r2SCAN, harmonic predicts that tetragonal TlReO4 has a lowest optical phonon frequency ω_opt(Γ) in r2SCAN (< 0 if imaginary) of 39 cm^-1, a largest vibrational wavenumber at the Brillouin-zone centre (r2SCAN, LO shift omitted) of 987 cm^-1, a softest cell-doubling zone-boundary phonon in r2SCAN (imaginary frequencies given as negative) of 23 cm^-1, a frequency of the leading phonon instability in r²SCAN (negative, 0 if no mode is unstable) of 0 cm^-1, a phonon cutoff frequency from r2SCAN of 989 cm^-1 and a ⟨ω_ph⟩ (r2SCAN) of 333 cm^-1.
r2SCAN+rVV10, harmonic gives cubic CuTe in F-43m a lowest optical phonon frequency ω_opt(Γ) in r2SCAN (< 0 if imaginary) of 191 cm^-1, a largest vibrational wavenumber at the Brillouin-zone centre (r2SCAN, LO shift omitted) of 191 cm^-1, a softest cell-doubling zone-boundary phonon in r2SCAN (imaginary frequencies given as negative) of 43 cm^-1, a frequency of the leading phonon instability in r²SCAN (negative, 0 if no mode is unstable) of 0 cm^-1, a phonon cutoff frequency from r2SCAN of 197 cm^-1 and a ⟨ω_ph⟩ (r2SCAN) of 128 cm^-1.
r2SCAN, harmonic predicts that YbYSn4 in Amm2 has a lowest optical phonon frequency ω_opt(Γ) in r2SCAN (< 0 if imaginary) of 51 cm^-1, a largest vibrational wavenumber at the Brillouin-zone centre (r2SCAN, LO shift omitted) of 173 cm^-1, a softest cell-doubling zone-boundary phonon in r2SCAN (imaginary frequencies given as negative) of 35 cm^-1, a frequency of the leading phonon instability in r²SCAN (negative, 0 if no mode is unstable) of 0 cm^-1, a phonon cutoff frequency from r2SCAN of 177 cm^-1 and a ⟨ω_ph⟩ (r2SCAN) of 98 cm^-1.
r2SCAN, harmonic gives cotunnite-type CaCl2 in Pnma a lowest optical phonon frequency ω_opt(Γ) in r2SCAN (< 0 if imaginary) of 36 cm^-1, a largest vibrational wavenumber at the Brillouin-zone centre (r2SCAN, LO shift omitted) of 254 cm^-1, a softest cell-doubling zone-boundary phonon in r2SCAN (imaginary frequencies given as negative) of 28 cm^-1, a frequency of the leading phonon instability in r²SCAN (negative, 0 if no mode is unstable) of 0 cm^-1, a phonon cutoff frequency from r2SCAN of 294 cm^-1 and a ⟨ω_ph⟩ (r2SCAN) of 157 cm^-1.
harmonic phonons (r2SCAN, with PBEsol's Born charges) gives monoclinic Li3Cu2SbO6 in C2/c a lowest optical phonon frequency ω_opt(Γ) in r2SCAN (< 0 if imaginary) of 61 cm^-1, a largest vibrational wavenumber at the Brillouin-zone centre (r2SCAN, LO shift omitted) of 678 cm^-1, a softest cell-doubling zone-boundary phonon in r2SCAN (imaginary frequencies given as negative) of 40 cm^-1, a frequency of the leading phonon instability in r²SCAN (negative, 0 if no mode is unstable) of 0 cm^-1, a phonon cutoff frequency from r2SCAN of 684 cm^-1 and a ⟨ω_ph⟩ (r2SCAN) of 353 cm^-1.
r2SCAN+rVV10, harmonic predicts that orthorhombic LuAlC in Cmcm has a lowest optical phonon frequency ω_opt(Γ) in r2SCAN (< 0 if imaginary) of 125 cm^-1, a largest vibrational wavenumber at the Brillouin-zone centre (r2SCAN, LO shift omitted) of 633 cm^-1, a softest cell-doubling zone-boundary phonon in r2SCAN (imaginary frequencies given as negative) of 52 cm^-1, a frequency of the leading phonon instability in r²SCAN (negative, 0 if no mode is unstable) of 0 cm^-1, a phonon cutoff frequency from r2SCAN of 680 cm^-1 and a ⟨ω_ph⟩ (r2SCAN) of 320 cm^-1.
r2SCAN, harmonic predicts that rhombohedral BaTiO3 has a lowest optical phonon frequency ω_opt(Γ) in r2SCAN (< 0 if imaginary) of 170 cm^-1, a largest vibrational wavenumber at the Brillouin-zone centre (r2SCAN, LO shift omitted) of 541 cm^-1, a softest cell-doubling zone-boundary phonon in r2SCAN (imaginary frequencies given as negative) of 99 cm^-1, a frequency of the leading phonon instability in r²SCAN (negative, 0 if no mode is unstable) of 0 cm^-1, a phonon cutoff frequency from r2SCAN of 781 cm^-1 and a ⟨ω_ph⟩ (r2SCAN) of 321 cm^-1. Experiment gives BaTiO3 (R3m) a highest zone-centre phonon of 522 cm⁻¹ (single crystal, Raman scattering).
r2SCAN, harmonic gives tetragonal Fr2PoI4Br2 in I4/mmm a lowest optical phonon frequency ω_opt(Γ) in r2SCAN (< 0 if imaginary) of -6 cm^-1, a largest vibrational wavenumber at the Brillouin-zone centre (r2SCAN, LO shift omitted) of 165 cm^-1, a softest cell-doubling zone-boundary phonon in r2SCAN (imaginary frequencies given as negative) of 15 cm^-1 and a phonon cutoff frequency from r2SCAN of 185 cm^-1.